Computed values

Within DFT (r2SCAN), NiCu3Al2 (Cmmm, orthorhombic) is found to have a CIELAB lightness L* of 77, a CIELAB a* (+ red, − green) of -4, a b* of -4 and a CIE 1976 a,b chroma of 6.
Within hybrid DFT (HSE06), YAuSnS3 (Cmcm) is found to have a computed electronic band gap of 1.39 eV.
Within hybrid DFT (HSE06), CsRb2ZnH5 (I4/mcm, tetragonal) is found to have a computed electronic band gap of 3.88 eV.
VAgAu2 (P4/mmm) was studied in r2SCAN+SOC, where its orbital magnetic moment of silver with spins along c equals 0.002 μB and its orbital magnetic moment of silver with spins along the a axis equals 0.004 μB.
HfWN (P31m, trigonal) was studied in hybrid DFT (HSE06) (remark: doubtful: it includes the strain energy of another functional's geometry), where its formation enthalpy equals -0.76 eV/atom.
Within hybrid DFT (HSE06), nitrogen on the selenium site in Cu2InGaTe2Se2 (C2, monoclinic) is found to have a (0/-1) defect level above the top of the valence band of 0.03 eV and a (0/-1) defect level below the bottom of the conduction band of 0.94 eV.
C13H10F3NO2 (P-1, triclinic) was studied in r2SCAN+rVV10, where its C 2p electron count per atom (filled states) equals 2.5, its normalized first moment of the occupied C 2p projected density of states about the VBM equals -5.88 eV, its H 1s electron count per atom (filled states) equals 0.7, its normalized first moment of the occupied H 1s projected density of states about the VBM equals -6.18 eV, its O 2p electron count per atom (filled states) equals 4.2 and its normalized first moment of the occupied O 2p projected density of states about the VBM equals -4.96 eV.
K3CeAc3O8 (R-3m, rhombohedral) was studied in DFT (r2SCAN), where its E_hull equals 55 meV/atom, its cohesive energy Ec equals 5.60 eV/atom, its theoretical density equals 5.70 g/cc and its DFT+SOC formation energy equals -2.942 eV/atom.
Y2Cu3ZnGe4 (P-4m2, tetragonal) was studied in DFT (r2SCAN), where its unscreened free-carrier plasma energy ħω_p equals 4.36 eV, its smallest principal value of unscreened ħω_p equals 2.44 eV, its energy of the lowest-lying plasmon equals 15.41 eV, its absorptance averaged over the solar spectrum in the opaque limit equals 43 %, its daylight transmittance of a 10 nm film equals 20 % and its hyperbolic window width equals 0.00 eV.
Within r2SCAN+SOC, holes in Ag2ZnGeTe4 (I-4) (remark: The undoped crystal's own electrons and holes change the coefficient by 10 μV/K or more up to 10¹⁹ per cm³ at 600 K and up to 10¹⁹ at 900 K, and the second set's often at heavier doping and lower temperature too. Those values, of which some even have their sign reversed, hang on the gap, and on giving electrons and holes the same relaxation time. r2SCAN usually makes a gap too narrow. HSE06 gives these bands a gap of 0.72 eV) is found to have a Seebeck coefficient α for a doping density of 1e+18/cm³ at 600 K of 88 μV/K, a Seebeck coefficient α for a doping density of 1e+19/cm³ at 600 K of 305 μV/K, a Seebeck coefficient α for a doping density of 1e+20/cm³ at 600 K of 162 μV/K and a Seebeck coefficient α for a doping density of 1e+21/cm³ at 600 K of 62 μV/K.
Gd2S3-type Sc2O3 (non-spin-polarized) was studied in DFT (r2SCAN), where its bulk modulus equals 180 GPa. In experiments on Sc2O3 (Ia-3), the bulk modulus is 189 GPa (powder, equation of state).
MgSe2O5(110) (Pbcn, orthorhombic) (O termination above Mg) was studied in DFT (r2SCAN), where its computed energy gap at the surface equals 3.51 eV.
Within DFT (r2SCAN), scrutinyite (PbO2) is found to have a formation enthalpy of -1.00 eV/atom. Measurements on it find a formation enthalpy of -63.2 kcal/mol (α, 298 K).
Within DFT (r2SCAN), H substituting for O (site 1 of 3) in Mg3V2O8 (Cmce) (1 in 16) is found to have a unit-cell parameter a of 6.071 Å, a lattice parameter b of 11.49 Å, a cell length c of 8.255 Å, a mean distance between the dopant and the closest atom of 1.872 Å and a relative change in volume per atom of 0.711 %.
LaOsGeSi (P2_1/m, monoclinic) was studied in DFT (r2SCAN), where its Ge 4s electron count per atom (filled states) equals 1.4, its EF-referenced center of mass of the occupied Ge 4s partial DOS equals -8.74 eV, its Ge 4p electron count per atom (filled states) equals 2.8, its EF-referenced center of mass of the occupied Ge 4p partial DOS equals -2.87 eV, its Si 3p electron count per atom (filled states) equals 2.6 and its EF-referenced center of mass of the occupied Si 3p partial DOS equals -4.14 eV.
ScAlCO (R-3m, rhombohedral) was studied in DFT (r2SCAN), where its vibrational Helmholtz energy A_vib at 50 K equals 78 meV/atom, its vibrational Helmholtz energy A_vib at 100 K equals 77 meV/atom, its vibrational Helmholtz energy A_vib at 200 K equals 72 meV/atom, its vibrational Helmholtz energy A_vib at 298 K equals 60 meV/atom, its vibrational Helmholtz energy A_vib at 600 K equals -9 meV/atom and its vibrational Helmholtz energy A_vib at 1000 K equals -155 meV/atom.
Within DFT (r2SCAN), Mo3Te4(10-11) (R-3, rhombohedral) (Te termination above Te and Mo) is found to have an electron work function of 5.07 eV.
Al8N5P3 (P3m1, trigonal) was studied in LAK, where its near-Fermi-level density of states (DOS, window half-width ≈ 0.4 eV) equals 0.031 states/eV per atom.
SrTi(BO3)2 (R-3, rhombohedral) was studied in DFT (r2SCAN), where its cell volume per atom equals 11.3 A^3/atom.
Cs2PbO3 (Cmcm) was studied in hybrid DFT (HSE06), where its computed electronic band gap equals 2.88 eV.
MgIn2F8 (C2/m, monoclinic) was studied in DFT (r2SCAN), where its stiffness matrix element C11 equals 240 GPa, its stiffness matrix element C12 equals 48.8 GPa, its stiffness matrix element C13 equals 78.9 GPa, its stiffness matrix element C22 equals 202 GPa, its stiffness matrix element C23 equals 36.7 GPa and its stiffness matrix element C33 equals 78.0 GPa.
Li2(OH)I (Pnma, orthorhombic) was studied in hybrid DFT (HSE06), where its electronic part of the relative permittivity (εel) equals 2.65, its refractive index (RI) equals 1.63, its double refraction equals 0.058, its optical reflectivity at photon energies below Eg equals 0.057 and its electronic polarizability volume equals 8.09 Å³ per formula unit.
PdPt5Ga2 (Pbam, orthorhombic) was studied in DFT (r2SCAN), where its mean Pd Bader volume equals 14.5 Å³, its mean Pt Bader volume equals 16.7 Å³ and its mean Ga Bader volume equals 10.5 Å³.
Within DFT (r2SCAN), Ag2Zn4AlSi (P-6m2, hexagonal) is found to have a near-Fermi-level density of states (DOS, window half-width ≈ 0.2 eV) of 0.281 states/eV per atom.
Within DFT (r2SCAN), CaZnGe (P-6m2) is found to have a reflectivity at 450 nm of 46 %, a reflectivity at 550 nm of 54 %, a reflectivity at 633 nm of 51 % and a reflectivity at 650 nm of 49 %.
Au2GeBi (R-3m, rhombohedral) was studied in DFT (r2SCAN), where its computed SOC-corrected band gap equals 0.00 eV.
Within DFT (r2SCAN), Na3AuS2 (R-3c, rhombohedral) is found to have a vibrational Helmholtz energy A_vib at 50 K of 29 meV/atom, a vibrational Helmholtz energy A_vib at 100 K of 25 meV/atom, a vibrational Helmholtz energy A_vib at 200 K of 4 meV/atom, a vibrational Helmholtz energy A_vib at 298 K of -28 meV/atom, a vibrational Helmholtz energy A_vib at 600 K of -168 meV/atom and a vibrational Helmholtz energy A_vib at 1000 K of -413 meV/atom.
CsKPdGe2 (P-6m2, hexagonal) (+1% equibiaxial strain in (10-10)) was studied in SOGGA, where its lowest optical phonon frequency at Γ (imaginary shown as negative) equals 23.32 cm^-1.
Within r2SCAN+D3, γ-Ge3N4 (Fd-3m, cubic) is found to have a shear modulus (isotropic average) of 185 GPa, a polycrystalline Young's modulus E of 447 GPa, an aggregate Poisson's ratio of 0.206, a C11 of 414 GPa, a C12 of 173 GPa and a C13 of 173 GPa. When Ge3N4 (Fd-3m) is measured, the shear modulus is 188 GPa (laser ultrasonics).
Within HSE06+SOC, electron transport in LiSr2ReO6 (I4/m, tetragonal) is found to have a (S²σ/τ)_max at T = 300 K of 14 ×10¹⁰ W/(m K² s), a (S²σ/τ)_max at T = 600 K of 34 ×10¹⁰ W/(m K² s) and a (S²σ/τ)_max at T = 900 K of 44 ×10¹⁰ W/(m K² s).
Within DFT (r2SCAN), LiLa2Mg16 (R3m, rhombohedral) is found to have a formation enthalpy of -0.08 eV/atom.
A vanadium vacancy in brannerite CdV2O6 was studied in r2SCAN with HSE06 band edges, where its (+1/0) defect level above the top of the valence band equals 0.88 eV, its (+1/0) defect level below the bottom of the conduction band equals 2.81 eV, its (0/-1) defect level above the top of the valence band equals 1.31 eV, its (0/-1) defect level below the bottom of the conduction band equals 2.37 eV, its (-1/-2) defect level above the top of the valence band equals 2.45 eV and its (-1/-2) defect level below the bottom of the conduction band equals 1.24 eV.